Computed values

r²SCAN predicts that tetragonal La4Ru (space group I41/amd, no. 141) has a nearest-neighbour bond length d(La–Ru) of 2.69 Å.
GGA-PBEsol gives hexagonal ordered KCuSe0.5Te0.5 (space group P-6m2, no. 187) a lowest zone-center optical phonon frequency (negative if imaginary) of 50.35 cm-1.
r2SCAN shifted to the HSE06 gap gives monoclinic As2O8SiSr (space group C2/m, no. 12) a direct optical absorption onset E_onset at 1 μm⁻¹ of 5.88 eV, a theoretical absorption onset energy minus bandgap of 0.32 eV, a direct optical absorption onset E_onset at 10 μm⁻¹ of 6.99 eV, a direct absorption coefficient at 589 nm of 0.00 per μm and a theoretical maximum power conversion efficiency of a 0.5 μm thick solar cell from direct absorption of 0.0 %.
r²SCAN predicts that orthorhombic LiO4PRb2 (space group Cmc21, no. 36) has a Kurtz–Perry effective second-harmonic generation coefficient dKP of 0.70 pm/V, a largest second-harmonic generation d coefficient for all-parallel polarisations of 1.03 pm/V and a Miller's rule coefficient Δ of 0.235 pm/V.
r2SCAN with HSE06's shift gives melt-quenched amorphous tin-arsenic-tellurium-selenium (9 at.% Sn, 15 at.% As, 7 at.% Te and 69 at.% Se) (remark: a learned potential made the glass) a n(1550 nm) of 2.970.
SevenNet-l3i5 (machine-learned potential) gives Ba3SrAu2O4Br2 (space group Cm) (remark: without LO-TO splitting) a top zone-centre optical mode of 534 cm-1.
HSE predicts that the Cu–C complex (Cu_i–C_O) in sapphire (Al2O3) (remark: the host may rearrange around C_O–Cu_i(-3); a level of C_O–Cu_i may be missing) has a (-/3-) transition level above the valence band of 7.95 eV and a (-/3-) transition level below the conduction band of 0.16 eV.
r²SCAN predicts that monoclinic Ag4O5Te (space group C2/c, no. 15) has a shear modulus of elasticity of 13 GPa and an E-modulus of 36 GPa.
r²SCAN gives the (110) cubic IrRhSnZn surface (space group F-43m, no. 216) (4.4 Å film) a vacuum work function of 4.8 eV.
HSE06+D3 predicts that tetragonal F4LiY has an isotropic shear modulus of 35.5 GPa, an aggregate Young's modulus of 94.2 GPa, an isotropic Poisson's ratio of 0.326, a c11 of 132 GPa, a c12 of 59.3 GPa and a c13 of 66.4 GPa. In experiments on it, the shear modulus is 35 GPa (Voigt average of ultrasonic elastic constants), the Young's modulus is 75 GPa, the Poisson's ratio is 0.33 (tetragonal), the C11 is 121 GPa (single crystal), the C12 is 60.9 GPa (tetragonal, single crystal, 298 K) and the C13 is 52.6 GPa (ultrasonic).
OFR2 predicts that trigonal ordered Sn0.5Ge1.5C (space group P3m1, no. 156) has a density of states within about 0.2 eV of the Fermi energy of 0.117 states/eV per atom.
r²SCAN gives the (301) surface of Ba4Rh6O19 (space group I23) a surface energy of 0.9 J m-2.
HSE predicts that triclinic Br4KSe2 (space group P1, no. 1) has a theoretical minimum direct band gap of 2.65 eV and a theoretical band-gap energy (incl. SOC) of 2.55 eV.
r2SCAN+rVV10 gives hexagonal MnNa6Se4 (space group P63mc, no. 186) an electric field gradient Vzz at Mn of 0.29 ×10²¹ V/m², a (Vxx − Vyy)/Vzz at the Mn site of 0.01, an absolute value of eQV_zz/h at the manganese nucleus of 2.32 MHz and a highest zero-field quadrupole resonance frequency of the Mn nuclei of 0.696 MHz.
r²SCAN gives Ca2Ni6SiC (space group R-3m) a stiffness coefficient c11 of 202 GPa, a stiffness coefficient c12 of 90.4 GPa, a stiffness coefficient c13 of 116 GPa, a stiffness coefficient c33 of 200 GPa, a stiffness coefficient c44 of 69.5 GPa and a stiffness coefficient c14 of -16.2 GPa.
r²SCAN predicts that orthorhombic Al5Ti6Zn (space group Cmmm, no. 65) has a Ti 3d PDOS per atom integrated over occupied states of 3.0, a normalized first moment of the occupied Ti 3d projected density of states about EF of -1.48 eV, a Zn 3d PDOS per atom integrated over occupied states of 9.9, a normalized first moment of the occupied Zn 3d projected density of states about EF of -7.32 eV, an Al 3p PDOS per atom integrated over occupied states of 2.5 and a normalized first moment of the occupied Al 3p projected density of states about EF of -3.04 eV.
r2SCAN+U+rVV10 predicts that monoclinic Cl2Fe (space group C2/m, no. 12) has a formation enthalpy of -1.2 eV atom⁻¹. In experiments on Cl2Fe (R-3m), the formation enthalpy is -341.79 kJ/mol, or -1.1808 eV/atom (298.15 K).
r2SCAN+rVV10 predicts that monoclinic CsGaS4Th (space group P21/m, no. 11) has a m*h,b of 0.29 m₀, an effective hole mass parallel to a of 3.2 m₀ and a hole effective mass perpendicular to the ab plane of 32 m₀.
r²SCAN gives NiFeGaO4 (space group Imma) a net spin moment of 0.4 Bohr magnetons per atom.
r²SCAN gives tetragonal Rh5SiZr (space group P4/mmm, no. 123) a Re εr at 633 nm wavelength of -1.2 and an imaginary part of the dielectric constant at a wavelength of 633 nm of 20.
r²SCAN predicts that tetragonal Ag2AlMg3 (space group P4/mmm, no. 123) has a resistivity × MFP, worst axis of 12.0 ×10⁻¹⁶ Ω m².
r2SCAN+rVV10 with HSE06 band edges gives a Si atom occupying a Ga lattice site (SiGa) in tetragonal ordered AgIn0.5Ga0.5Se2 (space group I-4, no. 82) (in the growth that favours it most) a ΔHf (EF = E_VBM + Eg/2) of 0.41 eV.
r2SCAN+rVV10 with HSE06 band edges gives 1L-SnS in contact with Ag(100) (remark: this method failed a lab check: a barrier's change between two contacts, against spectra) a barrier height ΦBn of 0.721 eV and a barrier height ΦBp of 1.416 eV.
r2SCAN+rVV10 gives monoclinic Ba2Sb3Sr2 (space group C2/m, no. 12) a ⟨V_Bader⟩(Ba) of 32.1 Å^3, a ⟨V_Bader⟩(Sr) of 22.9 Å^3 and a ⟨V_Bader⟩(Sb) of 58.0 Å^3.
r2SCAN+SOC gives electrons in cubic Ca6OSi2 (space group Fm-3m, no. 225) (remark: The undoped crystal's own electrons and holes change the coefficient by 10 μV/K or more up to 10¹⁸ per cm³ at 600 K and up to 10¹⁹ at 900 K, and the second set's often at heavier doping and lower temperature too. Those values hang on the gap, and on giving electrons and holes the same relaxation time. r2SCAN usually makes a gap too narrow. HSE06 gives these bands a gap of 0.73 eV) a Seebeck coefficient S at T = 600 K and doping concentration 1e+18 cm⁻³ of -328 μV K⁻¹, a Seebeck coefficient S at T = 600 K and doping concentration 1e+19 cm⁻³ of -262 μV K⁻¹, a Seebeck coefficient S at T = 600 K and doping concentration 1e+20 cm⁻³ of -109 μV K⁻¹ and a Seebeck coefficient S at T = 600 K and doping concentration 1e+21 cm⁻³ of -54 μV K⁻¹.
r2SCAN+rVV10 predicts that monoclinic Bi2OS2 (space group C2/m, no. 12) (at 300 K) has a grain-interior phonon thermal conductivity parallel to a at 100 nm grain size of 0.82 W m-1 K-1, a κL along b in a single 100 nm grain of 3.9 W m-1 K-1 and an intragranular κ_lat along the c axis (grain size 100 nm) of 0.94 W m-1 K-1.
r2SCAN with HSE06 band edges predicts that Mn on Al's site in RbAlSiO4 (space group Pna21) has a number of singly occupied orbitals in the +2 charge state of 2, a number of singly occupied orbitals in the +1 charge state of 3, a number of singly occupied orbitals in the 0 charge state of 4 and a number of singly occupied orbitals in the -1 charge state of 5.
r2SCAN+rVV10 predicts that La2Se3 (space group P21/m) (at 300 K) has a phonon thermal conductivity of 2.3 W m-1 K-1, a phonon thermal conductivity of the isotopically pure crystal of 2.3 W m-1 K-1, a phonon thermal conductivity for a grain size of 100 nm of 1.7 W m-1 K-1, a thermal diffusivity due to phonons of 1.7 mm²/s, a CV/V of 1.33 MJ/(m³ K) and an anharmonic phonon line width in % of frequency (heat-capacity-weighted average) of 1.4.
r²SCAN predicts that a dilute Au solute in tetragonal Mn2TiV (space group P4/mmm, no. 123) (remark: it replaces Ti; with a chemical potential of -0.21 eV for the replaced atom) has an enthalpy of dissolution of the solute from its elemental form of -0.46 eV.
r2SCAN+rVV10 gives orthorhombic CdO3Zn2 (space group Cmc21, no. 36) a shear modulus of elasticity of 29 GPa and an E-modulus of 82 GPa.
HSE gives 2H delafossite AlAuO2 a theoretical bandgap energy of 1.8 eV.
r2SCAN+rVV10 predicts that monoclinic Br3Cs2HgI (space group P21/m, no. 11) has a theoretical lowest direct bandgap including spin-orbit interaction of 2.45 eV.